r2SCAN+rVV10 gives amorphous hafnium barium zirconium oxide (Hf0.38Ba0.37Zr0.25O1.63) (remark: a learned potential made the glass) a density of 6.60 g/cm³.
r2SCAN+rVV10 gives a Pnma ZrGe(001)/Pnma YF3(101) stack (remark: this method failed a lab check: work of separation) a work of separation of 0.79 J/m².
r2SCAN+rVV10 predicts that a P21/m ZrTe3(10-1)/P21/m Pt6Si5(001) stack has a work of separation of 1.46 J/m², a shortest distance across of 2.72 Å and a contact potential of -0.56 eV.
r2SCAN gives ordered Hf0.5Zr0.5C [P4/mmm, no. 123] a rms displacement at 298 K (Hf, c) of 0.047 Å, a rms displacement at 298 K (Hf, perpendicular to c) of 0.048 Å, a rms displacement at 298 K (Zr, c) of 0.047 Å, a rms displacement at 298 K (Zr, perpendicular to c) of 0.047 Å, a rms displacement at 298 K (C, c) of 0.059 Å and a rms displacement at 298 K (C, perpendicular to c) of 0.059 Å.
HSE06 gives Rb2CeMnO4 [P2/m, no. 10] a calculated least direct gap of 2.91 eV.
r2SCAN predicts that the (011) surface plane of AgMnSnS4 [Imma, no. 74] (outermost layer half a plane of Sn, subsurface Ag) has a surface energy of 0.5 J/m².
HSE06 predicts that K4SiCN4 [C2/m, no. 12] has a calculated band gap of 2.2 eV.
r2SCAN predicts that Sr2Si5N8 [Pmn21, no. 31] has a volume of 12 Å³ per atom.
r2SCAN predicts that Y2Co17 [R-3m] has a log moment slope with log volume of 0.63 and a hydrostatic bulk modulus of 157 GPa.
r2SCAN gives Ni5ZnSi2 [Cmmm, no. 65] a bulk modulus of 213 GPa.
MACE-MPA-0 (machine-learned potential) gives ordered NaNbSe1.5Te0.5 [P3m1, no. 156] a formation energy of -0.9 eV per atom.
r2SCAN+U+rVV10 gives KNiIrBr6 [P312, no. 149] a magnetisation of 0.088 T.
r2SCAN+rVV10 gives Cs3Y2BiSe6 [C2/m, no. 12] a mean electron effective mass of 0.58 electron masses.
r2SCAN gives KY3F10-type KYb3F10 (at 600 kelvin) a frequency below which heat is carried in 100 nm grains (50%) of 50 cm-1 and a frequency below which heat is carried in 100 nm grains (90%) of 137 cm-1.
r2SCAN gives Y3Pd2AuIn3 [P-62m, no. 189] an electrons per atom (filled shells, Y 4d) of 2.0, a band centre from the Fermi level (filled shells, Y 4d) of -2.21 eV, an electrons per atom (filled shells, Pd 4d) of 9.3, a band centre from the Fermi level (filled shells, Pd 4d) of -3.25 eV, an electrons per atom (filled shells, Au 5d) of 9.5 and a band centre from the Fermi level (filled shells, Au 5d) of -5.18 eV.
rigid-ion Morse (force field) gives rutile GeO2 [P42/mnm, no. 136] ([110] axis strained uniaxially by +1%) a volume of 9 Å³ per atom. In experiments on unstrained GeO2 (P42/mnm), the volume is 9.20 Å³/atom (diffraction).